DFT results

ZnAlON (Pmc21)
functional: r²SCAN
remark: without LO-TO splitting
highest phonon wavenumber at q = 0 (without LO–TO splitting): 778 1/cm

Ga2ZnGeN4 (I-42m, No. 121)
functional: r²SCAN
remark: without LO-TO splitting
highest phonon wavenumber at q = 0 (without LO–TO splitting): 734 1/cm

ScYCs2O4 (P-3m1, No. 164)
functional: GGA-PBEsol
remark: without LO-TO splitting
highest phonon wavenumber at q = 0 (without LO–TO splitting): 520 1/cm

ScY2K3S6 (C2/m, No. 12)
functional: r²SCAN
remark: without LO-TO splitting
highest phonon wavenumber at q = 0 (without LO–TO splitting): 292 1/cm

chalcopyrite zinc germanium phosphide (I-42d, No. 122)
functional: r²SCAN
remark: without LO-TO splitting
highest phonon wavenumber at q = 0 (without LO–TO splitting): 394 1/cm
experimental value: highest zone-centre phonon = 399 cm⁻¹ (optical phonon spectroscopy)

Cu2Ag5 (I4/mmm, No. 139)
functional: EAM (force field)
remark: without LO-TO splitting
highest phonon wavenumber at q = 0 (without LO–TO splitting): 213 1/cm

Fe3Tl2S4 (Ibam, No. 72)
functional: r²SCAN
remark: without LO-TO splitting
highest phonon wavenumber at q = 0 (without LO–TO splitting): 345 1/cm

ZrSb2O6F2 (P-3m1, No. 164)
functional: r2SCAN+D3(BJ)
remark: without LO-TO splitting
highest phonon wavenumber at q = 0 (without LO–TO splitting): 934 1/cm

MgHg2CdSe4 (I-42m)
functional: r2SCAN+rVV10
remark: without LO-TO splitting
highest phonon wavenumber at q = 0 (without LO–TO splitting): 281 1/cm

Pt2Mg3 (P-3m1)
functional: vdW-DF2
remark: without LO-TO splitting
highest phonon wavenumber at q = 0 (without LO–TO splitting): 261 1/cm

GdLi3P2 (P-3m1, No. 164)
functional: r²SCAN
remark: without LO-TO splitting
highest phonon wavenumber at q = 0 (without LO–TO splitting): 472 1/cm

PdSmKO3 (C2/m, No. 12)
functional: r²SCAN
remark: without LO-TO splitting
highest phonon wavenumber at q = 0 (without LO–TO splitting): 674 1/cm

C4Cl3CoO4Sn (R3, No. 146)
functional: HSE06+D3
remark: without LO-TO splitting
highest phonon wavenumber at q = 0 (without LO–TO splitting): 2226 1/cm

Ca2TeI2 (R-3m, No. 166)
functional: optB88-vdW
remark: without LO-TO splitting
highest phonon wavenumber at q = 0 (without LO–TO splitting): 223 1/cm

B2NSb, 2D sheet, isotropic in-plane strain of +1.5%
functional: GGA-PBEsol
remark: without LO-TO splitting
highest phonon wavenumber at q = 0 (without LO–TO splitting): 1096 1/cm

MgGa2HfO6 (R3), +2.4% uniaxial strain along [11-20]
functional: GGA-PBEsol
remark: without LO-TO splitting
highest phonon wavenumber at q = 0 (without LO–TO splitting): 663 1/cm